DFT results

VPt9Ga2 (P4/mmm) | r2SCAN | total DOS at the Fermi energy calculated with SOC: 0.61 per eV per atom
LiMgInBr6 (P-31c) | r2SCAN+rVV10 | heat of formation: -1.38 eV atom⁻¹
Tl₄Bi₂S₅ (#62) | r2SCAN+rVV10 | electron effective mass along the c axis: 0.20 m_0 | me* along a: 0.28 m_0 | electron effective mass along the b axis: 0.44 m_0
LaNi₅Ge₂ (#71) | r2SCAN | plasma frequency: 2.95 eV | root-mean-square Fermi velocity: 2.85 ×10⁵ m/s | λ × ρ0: 17.9 ×10⁻¹⁶ Ω m² | minimum unscreened plasma frequency: 2.61 eV | plasma frequency along the direction where it is highest: 3.22 eV | product of resistivity and electron mean free path along the most favourable axis: 15.7 ×10⁻¹⁶ Ω m²
KCo(CO₃)(PO₄) (#2) | r2SCAN+U | hole effective mass along a direction 2° from [11̄0]: 2.1 m_0 | hole effective mass along a direction 20° from [110]: 9.4 m_0 | valence-band hole effective mass at an angle of 8° to c: 14 m_0
LaPdAs (#187) | LAK | heat of formation: -1.30 eV atom⁻¹
Zr2Si (I4/mcm), partner: Zn(0001) | r2SCAN+rVV10 | adhesion energy per unit area on Zn(0001) calculated with r2SCAN+rVV10: 3.33 J/m^2 | ratio of work of adhesion to work of cohesion for the interface with Zn(0001) (DFT, r2SCAN+rVV10): 2.79
FrMn₂O₄ (#2) | r2SCAN+U | heat of formation: -1.81 eV atom⁻¹
BaAs2O6 (C2/c), electrons | r2SCAN with spin–orbit coupling | Seebeck coefficient α for a doping density of 1e+18/cm³ at 900 K: -556 μV K⁻¹ | Seebeck coefficient α for a doping density of 1e+19/cm³ at 900 K: -359 μV K⁻¹ | Seebeck coefficient α for a doping density of 1e+20/cm³ at 900 K: -174 μV K⁻¹ | Seebeck coefficient α for a doping density of 1e+21/cm³ at 900 K: -40 μV K⁻¹
Ca₅Bi₃F (#140), Sn_Bi, 4a (0, 0, 0.25), allowed μi giving the lowest defect ΔHf | r2SCAN+rVV10 with HSE06 band edges | E_f(q = 0, EF = E_VBM): 0.28 eV | E_f(q = -1, EF = E_VBM): 0.29 eV
BaIn(BF₄)F₂ (#1) | r2SCAN (remark: signs depend on the cell's orientation) | second-order nonlinear coefficient d33: 3.99 pm/V | second-order nonlinear coefficient d13: -0.78 pm/V | second-order nonlinear coefficient d23: 0.44 pm/V | second-order nonlinear coefficient d32: -0.35 pm/V | second-order nonlinear coefficient d16: 0.15 pm/V | second-order nonlinear coefficient d11: -0.14 pm/V
Sc8C3N (R-3m) | r2SCAN | EPC constant λ: 0.14 | proportion of the total e-ph coupling strength λ carried by the three lowest-lying branches: 9 % | superconducting transition temperature: 0.00 K | Tc (anisotropic): 0.00 K | electronic heat capacity coefficient renormalised by electron-phonon coupling: 12 mJ/(K² mol of formula units) | spin-summed Fermi-level DOS: 0.38 per eV per atom
LiVN₂ (#122) | r2SCAN | distance to the convex hull: 20 meV atom⁻¹ | energy of cohesion: 4.95 eV atom⁻¹ | mass per unit volume: 3.17 g/cc
TiCo₂Cu (#123) | r2SCAN | modulus of elasticity in shear: 103 GPa | elastic modulus (E): 261 GPa | Poisson ratio: 0.27 | mass per unit volume: 8.17 g/cc | bulk modulus: 187 GPa | universal anisotropy index A^U: 1.0
Y₃PdHg₂ (#164) | HSE12s | computed VBM–CBM gap: 0.00 eV
Na₂TlGaF₆ (#146) | r2SCAN | electron effective mass m*: 0.83 m_0
ZnSnO3 (R-3c), holes | r2SCAN with spin–orbit coupling | Seebeck coefficient α for a doping density of 1e+18/cm³ at 300 K: 703 μV K⁻¹ | Seebeck coefficient α for a doping density of 1e+19/cm³ at 300 K: 505 μV K⁻¹ | Seebeck coefficient α for a doping density of 1e+20/cm³ at 300 K: 311 μV K⁻¹ | Seebeck coefficient α for a doping density of 1e+21/cm³ at 300 K: 135 μV K⁻¹
YPaIr (#62), (210) slab | r2SCAN | surface energy γ: 1.35 J/m^2
MgMn₃TiO₈ (#8) | r2SCAN+U | elastic modulus c44: 42.1 GPa | elastic modulus c55: 71.6 GPa | elastic modulus c66: 52.7 GPa | elastic modulus c15: -19.7 GPa | elastic modulus c25: 16.5 GPa | elastic modulus c35: -16.5 GPa
Sr₄Rh (#43) | r2SCAN | computed VBM–CBM gap: 0.00 eV
LiEuAsS₃ (#14) | r2SCAN | CIE 1976 lightness: 53 | colour parameter a*: 0.00 | b*: -7 | C* value in CIELAB color space: 7
Bi₂OS₂ (#129), [001], [100] shear strain component = +4.5% | r2SCAN+D3(BJ) | frequency of the lowest Γ-point optical mode (negative values denote imaginary frequencies): 24.06 cm^-1
HfNbO₄ (#109) | r2SCAN | bulk modulus B0: 231 GPa
SrAgZn₁₁ (#12) | r2SCAN | principal EFG component Vzz at the Sr site: 2.06 ×10²¹ V/m² | EFG asymmetry (Sr): 0.77 | Sr quadrupolar coupling constant CQ (absolute value): 15.2 MHz | highest NQR transition frequency for Sr: 2.41 MHz | principal EFG component Vzz at the Ag site: -1.36 ×10²¹ V/m² | EFG asymmetry (Ag): 0.62
ScHf₃As₄ (#139) | r2SCAN | centroid of the occupied As 4p PDOS (EF = 0): -4.21 eV
CsTlSc2Br8 (R-3) | r2SCAN+rVV10 | distance to the convex hull: 120 meV atom⁻¹ | energy of cohesion: 3.67 eV atom⁻¹ | mass per unit volume: 3.97 g/cc | energy of formation including the spin-orbit interaction: -1.705 eV atom⁻¹
KCoCrSe₃ (#11) | r2SCAN shifted to the HSE06 gap | refractive index n at 29° from [100] (λ = 589 nm): 2.53 | refractive index at 589 nm at 50° to the c axis: 3.53 | b-axis refractive index at 589 nm: 3.82
CsRb₂GaO₃ (#12) | r2SCAN | m*_DOS (electrons): 0.39 m_0 | effective density of states in the conduction band at 300 K: 6e+18 cm^-3 | energy separation between the two lowest conduction bands: 1.83 eV | hole mass: 12 m_0 | DOS effective mass m*_DOS (holes): 11 m_0 | 300 K effective density of valence-band states NV: 9.1e+20 cm^-3
CaCoRuGe₂ (#119) | HSE06 | density of states within about 0.2 eV of the Fermi energy: 0.371 states/eV per atom | GH: 65.86 GPa | E_VRH: 164.2 GPa | elastic stiffness constant C11: 224.7 GPa | elastic stiffness constant C12: 52.80 GPa | elastic stiffness constant C13: 66.38 GPa
In₂₂.₆Mg₉.₇Si₈.₁O₅₉.₇ glass | r2SCAN+rVV10 (remark: a learned potential made the glass) | specific heat capacity in the harmonic approximation at 500 K: 0.547 kJ/(kg K) | specific heat capacity in the harmonic approximation at 600 K: 0.567 kJ/(kg K)
BiGa₂Te₄ (#87) | r2SCAN+rVV10 | V/N: 32.5 A^3/atom
vanadium monoxide (#59) | r2SCAN | V/N: 9.7 A^3/atom; vs experimental value: VO (Fm-3m): volume = 8.74 Å³/atom (diffraction)